Calculated properties

Compound & Space group & Case & measured & Method & Remark & Maximum zone-center phonon frequency (no LO-TO splitting) [cm^-1] \\
\hline
tetragonal SnSi$_2$ & I4$_1$/amd & (001) in-plane biaxial strain of -0.75% & - & DFT-r2SCAN & without LO-TO splitting & 445 \\
ZnAlBO4 & I-4 & +1.6% biaxial strain in the (001) plane & - & DFT-PBEsol & without LO-TO splitting & 931 \\
InBiO2 & R-3m & - & - & MACE-MPA-0 (machine-learned potential) & without LO-TO splitting & 505 \\
tetragonal In$_4$N$_2$PAs & I$\bar{4}$ & +3% biaxial strain in (001), no Poisson relaxation & - & PET-OMAD-S (machine-learned potential) & without LO-TO splitting & 464 \\
cubic MnCoNiZn & F$\bar{4}$3m & - & - & DFT-PBEsol & without LO-TO splitting & 271 \\
triclinic Sr$_2$Te$_3$ & P$\bar{1}$ & - & - & PET-MAD-S 1.6 (machine-learned potential) & without LO-TO splitting & 133 \\
trigonal Zr$_2$NbC$_2$N & P$\bar{3}$m1 & - & - & PET-OMAD-S (machine-learned potential) & without LO-TO splitting & 626 \\
Zr2InN & R-3m & on the lattice of Ti2InN & - & DFT-PBEsol & without LO-TO splitting & 656 \\
trigonal BaDyO$_6$I & P312 & - & - & SevenNet-0 (machine-learned potential) & without LO-TO splitting & 625 \\
orthorhombic C$_{10}$H$_8$Cl$_2$MnN$_2$ & Pban & - & - & r2SCAN+rVV10 & without LO-TO splitting & 3175 \\
MgO & Fm-3m & - & highest zone-centre phonon = 396.5 cm⁻¹ (rocksalt, single crystal, 295 K, infrared reflectance) & B3LYP & without LO-TO splitting & 372 \\
ZnBiI & Cmcm & -0.8% uniaxial strain along [001] & - & MACE-MPA-0+D3(BJ) (machine-learned potential) & without LO-TO splitting & 169 \\
B5N4As & I-4 & - & - & DFT-PBEsol & without LO-TO splitting & 1010 \\
ZnCoF4 & P21/c & - & - & r2SCAN+U & without LO-TO splitting & 518 \\
GeSiO4 & Cmmm & at 9 GPa & - & DFT-PBEsol & without LO-TO splitting & 922 \\
orthorhombic magnesium tantalate & Amm2 & - & - & DFT-r2SCAN & without LO-TO splitting & 975 \\
cubic gallium arsenide & - & - & highest zone-centre phonon = 268.2 cm⁻¹ (far-infrared ellipsometry) & BLYP & without LO-TO splitting & 235 \\
orthorhombic W$_2$VB$_4$ & Immm & - & - & DFT-r2SCAN & without LO-TO splitting & 913 \\
tetragonal neptunium & P4/nmm & (001) in-plane biaxial strain of +2.4% & - & SOGGA11 & without LO-TO splitting & 168 \\
CaBi2ZrO6 & R3 & at 4.5 GPa & - & DFT-r2SCAN & without LO-TO splitting & 666 \\
cubic Mg$_2$Ni & Fm$\bar{3}$m & - & - & DFT-PBEsol & without LO-TO splitting & 273 \\
SrNiN3 & C2/m & - & - & DFT-r2SCAN & without LO-TO splitting & 2011 \\
monoclinic NaCaBe$_2$(BO$_3$)$_2$F & Cc & - & - & DFT-r2SCAN & without LO-TO splitting & 1301 \\
wurtzite zinc oxide & P6$_3$mc & - & highest zone-centre phonon = 551.7 cm⁻¹ (single crystal, 10 K, inelastic neutron scattering) & B3LYP & without LO-TO splitting & 538 \\
hexagonal tricobalt nitride & - & - & - & PET-OMat-S (machine-learned potential) & without LO-TO splitting & 550 \\
wurtzite magnesium telluride & - & (0001) in-plane biaxial strain of +1.5% & - & DFT-HSE06 & without LO-TO splitting & 256 \\
triclinic CuAgIn$_2$Se$_2$Te$_2$ & P1 & sheared by +2.25% between the [010] and [100] axes & - & BEEF-vdW & without LO-TO splitting & 182 \\
tetragonal MnCoCd$_2$ & P4/mmm & - & - & DFT-r2SCAN & without LO-TO splitting & 211 \\
tetragonal zirconium germanate & I4$_1$md & - & ZrGeO4 (I41/a): highest zone-centre phonon = 802 cm⁻¹ (powder, Raman spectroscopy) & DFT-r2SCAN & without LO-TO splitting & 830 \\
SrLaPSe & R3m & - & - & r2SCAN+rVV10 & without LO-TO splitting & 248 \\
LaRhCo2 & R-3m & - & - & SevenNet-0 (machine-learned potential) & without LO-TO splitting & 201 \\
tetragonal V$_2$Tl & I4/mmm & - & - & DFT-r2SCAN & without LO-TO splitting & 299 \\